Calculated properties

stage-2 lithiated graphite (LiC12)
functional: r²SCAN+rVV10
reflection dip wavelength λ_dip: 510 nm
reflectivity at the dip: 13 %

Bi1 O5 P1 Pb1 (P-1)
functional: HSE06
high-frequency dielectric constant ε_∞: 3.90
refractive index n: 1.97
linear birefringence: 0.059
reflectance R (hν < E_g): 0.107
electronic polarizability volume: 14.3 Å³ per formula unit

P42/nmc ZrO2(100) on F-43m SiC(110)
functional: r²SCAN+rVV10 with HSE06 band edges
E_v(ZrO2) - E_v(SiC): -3.39 eV
E_c(ZrO2) - E_c(SiC): 0.0826 eV
experimental value: the interface of ZrO2 with SiC (4H): conduction band offset = 1.6 eV (ZrO2's edge is the higher)

La6Ir3O (Cmc21)
functional: r²SCAN
bulk resistivity times mean free path along the axis where the product is largest: 48.9 ×10⁻¹⁶ Ω m²

AmSb3O9 (Cmcm)
functional: r²SCAN shifted to the HSE06 gap
n_∞: 1.90
high-frequency dielectric constant ε_∞: 3.59
refractive index at 589 nm: 1.93
long-wavelength refractive-index anisotropy: 0.089
Δn(589 nm): 0.101
reciprocal dispersive power: 30

orthorhombic BeSiN2 (Pna2_1), point defect Al_Si
functional: r²SCAN with HSE06 band edges
remark: further charges may be stable
number of unpaired electrons in the 0 charge state: 1
number of unpaired electrons in the -1 charge state: 0.00

Ba1 Ga1 La1 O4 (P2_12_12_1)
functional: r²SCAN
position of the strongest infrared absorption band: 292 cm-1
I_IR of the strongest band: 386 km/mol
ΣI_IR: 5291 km/mol
maximum polar-mode LO frequency ω_LO: 703 cm-1

Au4 La1 Mg2 Zn1 (R-3m)
functional: r²SCAN
interband contribution to ε_2 at 3 eV: 8.3
interband contribution to ε_2 at 5 eV: 4.7

non-crystalline iron-cobalt-phosphorus (60 at.% Fe, 24 at.% Co and 16 at.% P)
functional: r²SCAN
remark: a learned potential made the glass; this method failed its lab check
κ_ph at 300 K: 0.88 W/(m K)

Al1 Ru3 Ti2 (P4/mmm), +3.6% (001) biaxial strain
functional: r²SCAN
out-of-plane strain normal to (001): -1.988 %

Cu1 O3 Si1 (Pmma)
functional: LDA
remark: not the ground state
magnetic moment per atom: 0.20 μB per atom

Ge1 O4 V1 (I4_1md)
functional: r²SCAN+U and HSE06
remark: signs depend on the cell's orientation
piezoelectric charge constant (d15): 2.7 pC/N
piezoelectric charge constant (d31): 1.8 pC/N
piezoelectric charge constant (d33): -4.3 pC/N

Cs4 Ge1 P4 S12 (C2/c)
functional: r²SCAN+rVV10
V/N: 29.2 Å³ per atom
experimental value: volume = 29.64 Å³/atom (293 K, diffraction)

O2 Pd1 (Cmce)
functional: r²SCAN+rVV10
remark: elastically unstable
single-crystal elastic constant C44: -10.0 GPa
single-crystal elastic constant C55: 34.7 GPa
single-crystal elastic constant C66: 113 GPa

C16H20N8O8Zn (P-1)
functional: HSE06
calculated direct band gap: 4.04 eV
calculated band gap including spin-orbit coupling: 3.91 eV

Cs1 Ge7 P15 (R3m), (01-12) surface plane
functional: r²SCAN+rVV10
remark: may be polar
surface energy γ: 0.75 J/m²

At2 Cs1 Fr1 (P4/mmm), -1.6% (001) biaxial strain
functional: PBEsol
min. optical phonon freq. at Γ (imag. as negative): 30.68 cm-1
ε_∞ (isotropic average): 4.037
long-wavelength index of refraction (isotropic average): 2.009
extraordinary minus ordinary refractive index: 0.000

Bi4 Ge1 La5 (I4/m)
functional: r²SCAN+rVV10
centroid of the occupied Ge 4p PDOS (E_F = 0): -0.68 eV
Bi 6s orbital occupancy per atom: 1.6
centroid of the occupied Bi 6s PDOS (E_F = 0): -9.93 eV
Bi 6p orbital occupancy per atom: 3.7
centroid of the occupied Bi 6p PDOS (E_F = 0): -1.42 eV

Ba1 Ge2 O7 Zr1 (C2)
functional: r²SCAN
electron effective mass for density of states calculations: 0.51 m₀
effective conduction band density of states (300 K): 9.2e+18 cm⁻³
E_CB2 − E_CB1: 0.75 eV
hole mass: 2.7 m₀
hole DOS effective mass: 4.5 m₀
N_v at 300 K: 2.4e+20 cm⁻³

O5 Si1 Sr3 (I4/mcm), hole transport
functional: HSE06 with spin–orbit coupling
(S²σ/τ)_max at T = 300 K: 50 ×10¹⁰ W/(m K² s)
(S²σ/τ)_max at T = 600 K: 74 ×10¹⁰ W/(m K² s)
(S²σ/τ)_max at T = 900 K: 84 ×10¹⁰ W/(m K² s)

Au2Si (Pna21)
functional: r²SCAN
ΔE_f: 0.00 eV per atom

NbV3Mo2Si2 (Pmm2), +1.5% uniaxial strain along [010], other dimensions held
functional: HISS
DOS within ~0.2 eV of E_F: 0.301 states/eV per atom
E_strain: 4.547 meV/atom
σ_uniaxial (tensile > 0): 6.879 GPa

Bi6 O20 P4 Sr1 (P-1), conduction-band electrons
functional: r²SCAN with spin–orbit coupling
thermoelectric power at 900 K and a carrier density of 1e+18 cm⁻³: -754 μV K⁻¹
thermoelectric power at 900 K and a carrier density of 1e+19 cm⁻³: -556 μV K⁻¹
thermoelectric power at 900 K and a carrier density of 1e+20 cm⁻³: -357 μV K⁻¹
thermoelectric power at 900 K and a carrier density of 1e+21 cm⁻³: -154 μV K⁻¹

Ba8 Cu2 Rh1 (C2/m)
functional: r²SCAN+rVV10
⟨q_Bader⟩(Ba): 0.55 e
⟨q_Bader⟩(Rh): -1.91 e
⟨q_Bader⟩(Cu): -1.26 e